When cubic K2Zn2Be3F12 [P2_13] is calculated with r2SCAN, the theoretical band gap is 6.47 eV.
We ran r2SCAN on Y4Rh3 [I-43d] and found that its formation energy is -0.75 eV/atom.
We ran r2SCAN on rhombohedral Pt2AuGe4 [R-3m] and found that its states at the Fermi level per eV per atom of its element (Pt 5d) is 0.19, its states at the Fermi level per eV per atom of its element (Au 5d) is 0.14, its states at the Fermi level per eV per atom of its element (Ge 4s) is 0.080 and its states at the Fermi level per eV per atom of its element (Ge 4p) is 0.31.
We ran HSE06 on monoclinic Bi2Se3 [P2_1/m] and found that its theoretical band gap is 1.35 eV. As measured, Bi2Se3 (R-3m) has an optical gap of 0.29 eV (295 K, onset of interband absorption in infrared transmittance).
We ran r2SCAN on rhombohedral Pb3(AsO4)2 [R-3m] and found that its formation energy is -1.43 eV/atom. As measured, Pb3(AsO4)2 (P21/c) has a formation enthalpy of -1780.2 kJ/mol (298 K).
When a Li-on-Zn substitution in monoclinic ZnWO4 [P2/c] is calculated with r2SCAN with HSE06 band edges, the transition level above valence band (0/-1) is 0.65 eV and the transition level below conduction band (0/-1) is 3.73 eV.
We ran r2SCAN+U on Cu3ZnFe8O16 [P1] and found that its bulk modulus is 183 GPa.
When LiMg2InTe4 [I-42m] is calculated with r2SCAN+rVV10, the theoretical least direct gap is 2.31 eV.
When monoclinic SrMg3Si2 [C2/m] (at T = 300 K) is calculated with r2SCAN (remark: metallic, and in good metals electrons carry most of the heat; the lattice part leaves out scattering by electrons, so may be too high), the lattice thermal conductivity is 2.2 W/(m K), the isotopically pure lattice thermal conductivity is 2.2 W/(m K), the lattice thermal conductivity in 100 nm grains is 1.6 W/(m K), the lattice thermal diffusivity is 1.3 mm²/s, the isochoric heat capacity is 1.67 MJ/(m³ K) and the heat capacity weighted anharmonic linewidth percent of frequency is 2.0.
When trigonal Ga3P2Sb [P3m1] is calculated with r2SCAN, the lowest optical phonon at the zone centre (negative if imaginary) is 53.34 cm⁻¹, the mean lattice thermal conductivity at 300 K is 24.96 W/(m K), the lattice thermal conductivity across the c axis at 300 K is 27.88 W/(m K), the lattice thermal conductivity along the c axis at 300 K is 19.11 W/(m K) and the mean lattice thermal conductivity at 300 K with a single isotope of each element is 25.80 W/(m K).
When trigonal La3As2Se [P-3m1] is calculated with r2SCAN+rVV10, the formation energy is -2.03 eV/atom.
When cubic HfNiBi [F-43m] (-1.5% isotropic strain within the (110) plane) is calculated with HSE06, the volume is 19.6 Å³/atom.
We ran r2SCAN+rVV10 on Fd-3m PrMg2(111) on Fm-3m Co2FeAl(111) and found that its work of separation is 3.03 J/m², its shortest distance across is 2.45 Å and its contact potential is -0.791 eV.
We ran r2SCAN on Hf6PdTe2 [P-62m] and found that its formation energy is -0.50 eV/atom.
We ran r2SCAN on tetragonal Rh2AuIn2 [P4/mbm] and found that its reflectance (450 nm) is 41 %, its reflectance (550 nm) is 54 %, its reflectance (633 nm) is 57 % and its reflectance (650 nm) is 57 %.
We ran r2SCAN+rVV10 on triclinic C13H8BrClFNO [P-1] and found that its field gradient Vzz (O) is 13.3 ×10²¹ V/m², its field gradient's asymmetry (O) is 0.33, its quadrupole coupling size (O) is 8.23 MHz, its highest NQR line (O) is 2.42 MHz, its field gradient Vzz (N) is -7.78 ×10²¹ V/m² and its field gradient's asymmetry (N) is 0.03.
When Mg8ZnN6 [P63/mcm] is calculated with AMSET without the carriers' screening of phonons (r2SCAN's bands fitted to HSE06's, with spin-orbit coupling), the mobility of electrons at 600 K by AMSET is 72 cm²/(V s), the peak power factor with electrons at 600 K by AMSET is 2.7 μW/(cm K²), the Seebeck coefficient with 10¹⁹ electrons per cm³ at 600 K by AMSET is -173 μV/K, the peak figure of merit with electrons at 600 K for an assumed lattice is 0.14, the mobility of electrons at 600 K by AMSET along the second-best axis is 70 cm²/(V s) and the rate at which polar phonons scatter electrons in the pure crystal at 600 K is 111.5 per ps.
We ran PBEsol on an Ir-on-Ta substitution in M-type GdTaO4 (on 1 of 4 sublattice sites) and found that its largest spin moment on one atom is 6.882 μB.
When orthorhombic Sr3GeO [Imma] is calculated with r2SCAN+rVV10 shifted to the HSE06 gap, the refractive index at 589 nm (along a) is 3.38, the refractive index at 589 nm (along b) is 3.45 and the refractive index at 589 nm (along c) is 3.43.
When orthorhombic Nb8Sn3AuC4 [Imm2] (1.5 GPa) is calculated with r2SCAN, the density of states within about 0.4 eV of the Fermi level is 0.481 states/eV per atom.
When tetragonal Ru2ZrGa [P4/mmm] is calculated with r2SCAN, the wavelength (dip in reflectance) is 700 nm and the reflectance (dip in reflectance) is 38 %.
When ZrSe2 on PtTe2 is calculated with r2SCAN+rVV10 (remark: unreliable, as it has next to no gap), the binding energy is 15.02 meV/Å², the spacing is 3.503 Å and the interface dipole is 0.298 eV.
When orthorhombic FeRuPtAu5 [Pmm2] is calculated with PBEsol+DMFT, the largest lasting moment of a d shell in the paramagnet is 2.748 μB and the largest instantaneous moment of a d shell is 2.898 μB.
When RhBi on Ge(001) is calculated with r2SCAN, the interface energy is 0.26 J/m².